Simulation summary

When orthorhombic perovskite NdGaO3 is calculated with r²SCANh (remark: 4f levels left out), the calculated minimum direct band gap is 5.67 eV. As measured, it has a smallest direct gap of 6.29 eV (generalized ellipsometry).
When IrSi3As3 [P21] is calculated with r2SCAN meta-GGA, the calculated minimum direct band gap is 1.30 eV. In the lab, IrSi3As3 (Cm) shows a smallest direct gap of 1.55 eV (powder, diffuse reflectance).
When CdBrCl [R3m] is calculated with r²SCAN+rVV10, the calculated minimum direct band gap is 3.59 eV.
We ran r²SCAN+U on K2NiNp3O12 [P-1] and found that its calculated minimum direct band gap is 1.50 eV and its calculated E_g^SOC is 1.04 eV.
When rock-salt KCl [Fm-3m] is calculated with HSEsol, the calculated minimum direct band gap is 6.45 eV. Measurements on it find a band gap of 8.5 eV.
We ran HSE06 hybrid DFT on K2GaB5O10·4H2O [C2221] and found that its calculated minimum direct band gap is 6.69 eV and its calculated E_g^SOC is 6.69 eV.
We ran HSE06 hybrid DFT on Sr5Mo2N7 [P-1] and found that its calculated minimum direct band gap is 2.10 eV and its calculated E_g^SOC is 2.09 eV.
We ran HSE06 hybrid DFT on LiMgMoCl6 [P-31c] and found that its calculated minimum direct band gap is 3.63 eV.
We ran r²SCAN+rVV10 on C14H14CdN4S2 [P21/c] and found that its calculated minimum direct band gap is 3.65 eV.
When Ta3SeBr6Cl [P3m1] is calculated with HSE06 hybrid DFT, the calculated minimum direct band gap is 1.53 eV, the calculated E_g^SOC is 1.54 eV and the calculated E_g^dir (with SOC) is 1.54 eV.
We ran HSE06 hybrid DFT on InCrBr2F [P4/mmm] and found that its calculated minimum direct band gap is 1.87 eV.
When SrYCu2O5 [P4/mmm] is calculated with r2SCAN meta-GGA, the calculated minimum direct band gap is 0.55 eV.
When orthorhombic PdSe2 [Pbca] is calculated with HSE06 hybrid DFT, the calculated minimum direct band gap is 1.26 eV.
We ran HSE06 hybrid DFT on CaIr2P2 [P3221] and found that its calculated minimum direct band gap is 0.72 eV.
We ran r²SCAN+rVV10 on Rb2BaSn2Te4 [C2/m] and found that its calculated minimum direct band gap is 0.86 eV and its calculated E_g^SOC is 0.79 eV.
When Pu2Cl8F [P-1] is calculated with HSE06 hybrid DFT, the calculated minimum direct band gap is 1.94 eV.
We ran r²SCAN+U on Ba3Fe2IrO9 [P63mc] and found that its calculated minimum direct band gap is 1.00 eV and its calculated E_g^SOC is 0.72 eV.
We ran HSE06 hybrid DFT on VO2F [P212121] and found that its calculated minimum direct band gap is 3.52 eV and its calculated E_g^SOC is 3.51 eV.
When MnTi3S8 [R-3m] is calculated with HSE06 hybrid DFT, the calculated minimum direct band gap is 0.40 eV.
We ran HSE06 hybrid DFT on Cu2RuO5 [C2/m] and found that its calculated minimum direct band gap is 1.82 eV.
When Pr2Sn2O7 pyrochlore is calculated with HSE06 hybrid DFT (remark: 4f levels left out), the calculated minimum direct band gap is 4.38 eV, the calculated E_g^SOC is 4.37 eV and the calculated E_g^dir (with SOC) is 4.37 eV.
We ran HSE06 hybrid DFT on Cs2Ni3S4 [P63/mmc] and found that its calculated minimum direct band gap is 2.73 eV and its calculated E_g^SOC is 2.38 eV.
We ran HSE06 hybrid DFT on Ca6VO8 [Fm-3m] and found that its calculated minimum direct band gap is 3.03 eV.
When calcite-type AlBO3 is calculated with HSE06 hybrid DFT, the calculated minimum direct band gap is 8.06 eV and the calculated E_g^SOC is 7.93 eV.
We ran r²SCAN+rVV10 on YBiOS2 [P4/nmm] and found that its calculated minimum direct band gap is 0.91 eV and its calculated E_g^SOC is 0.34 eV.
We ran r2SCAN meta-GGA on LaN [F-43m] and found that its calculated minimum direct band gap is 2.51 eV.
When Ra2CaCu2HgO6 [P4/mmm] is calculated with r2SCAN meta-GGA, the calculated minimum direct band gap is 1.06 eV and the calculated E_g^SOC is 0.24 eV.
We ran HSE06 hybrid DFT on Bi2ZnPdO6 [R3] and found that its calculated minimum direct band gap is 1.90 eV, its calculated E_g^SOC is 1.75 eV and its calculated E_g^dir (with SOC) is 1.85 eV.
When FeSnRuO6 [P42nm] is calculated with HSE06 hybrid DFT, the calculated minimum direct band gap is 1.57 eV.
When Am(CN2)Cl [P21/m] is calculated with HSE06 hybrid DFT, the calculated minimum direct band gap is 2.18 eV.
We ran r²SCAN+rVV10 on K2UTiTe4 [P2/m] and found that its calculated minimum direct band gap is 0.19 eV and its calculated E_g^SOC is 0.00 eV.
When CsK2Mn3(P2O7)2Cl [P2/c] is calculated with HSE06 hybrid DFT, the calculated minimum direct band gap is 5.14 eV.